Calculations on ε-vanadyl phosphate (Cc) with r2SCAN yield a V/N of 11.7 Å3/atom. Experiment gives VO(PO4) (Pnma) a volume of 11.87 Å³/atom (diffraction).
With r2SCAN, we obtain for cubic Pd$_{17}$Se$_{15}$ (Pm$\bar{3}$m) (no spin) a V/N of 19.1 Å3/atom. Experiment gives Pd17Se15 (Pm-3m) a volume of 18.64 Å³/atom (diffraction).
Calculations on trigonal SrMgCu$_{2}$Hg$_{2}$ (P$\bar{3}$m1) with r2SCAN-L yield a V/N of 22.0 Å3/atom.
With PBEsol, we obtain for cubic TlPN$_{2}$ (Fd$\bar{3}$m) a V/N of 13.1 Å3/atom.